Computed values

Crystal  Space group  Case  Functional  Remark  Result  experiment
Zr4NiSi4  C2/m  -  PBEsol+DMFT  -  largest persistent d-electron local moment in the paramagnet 0.071 Bohr magnetons; max. d-shell μ_inst 1.009 Bohr magnetons; quasiparticle mass enhancement factor m*/mb 1.057  -
CaV2O5  Pmmn  -  r2SCAN+U  -  K0 80 GPa  -
NbSe5  Cmcm  -  HSE06 with spin-orbit coupling  -  SOC-included electronic gap at the HSE06 level 0.00 eV; topological bandgap Eg,topo (HSE06) 0.00 eV  -
ordered Rb0.5K0.5O  C2/m  (2,2) superlattice  HSE06 hybrid DFT  -  strong-absorption onset (α = 10 μm⁻¹) 4.627 eV; reflectance at 589 nm 5.472 %; n(589 nm) 1.611; extinction coefficient κ (λ = 589 nm) 0.000; n(193 nm) 1.622; extinction coefficient κ (λ = 193 nm) 0.138  -
BaCdGa4O8  P-31m  -  HSEsol  -  computed Eg^dir 3.91 eV; computed Eg (with SOC) 3.83 eV; mass per unit volume 5.95 g/cm^3; ΔE vs. competing phases 28 meV per atom  -
LiRhAl2  Fm-3m  -  r2SCAN+rVV10  -  K0 132 GPa  -
KCu3F9  Amm2  -  r2SCAN meta-GGA  -  density of states at the Fermi energy 0.075 per eV per atom  -
MgW3N4  Pm-3m  -  r2SCAN meta-GGA  -  enthalpy of formation -0.20 eV/atom  -
ZnBeTe2  Pmc21  -  r2SCAN meta-GGA  signs depend on the cell's orientation  second harmonic generation (SHG) coefficient d33 33.7 pm/V; second harmonic generation (SHG) coefficient d32 -11.5 pm/V; second harmonic generation (SHG) coefficient d31 -10.0 pm/V  -
pyrite-type IrO2  -  pressure: 20 GPa  r2SCAN meta-GGA  -  lattice constant a 4.814 angstrom; mass per unit volume 13.35 g/cm^3; mean nearest-neighbor separation 1.971 angstrom; shortest bond length from Ir to its first coordination sphere 1.971 angstrom; maximum first-shell Ir–neighbour separation r_max 1.971 angstrom; relative change in volume ΔV/V0 -5.302 %  IrO2 (P42/mnm) at ambient pressure: density = 11.7 g/cm³
BaSrCu2Se2F2  P4mm  N on Se's site, site 1a at 0 0 0.5  HSE06 hybrid DFT  -  trap level Et − Ev (0/−) 0.91 eV; trap depth Ec − Et (0/−) 1.62 eV  -
SrTiO3  P21/m  -  DFT (PBEsol)  -  cell volume per atom 16.1 A^3/atom  SrTiO3 (Pm-3m): volume = 11.85 Å³/atom (diffraction)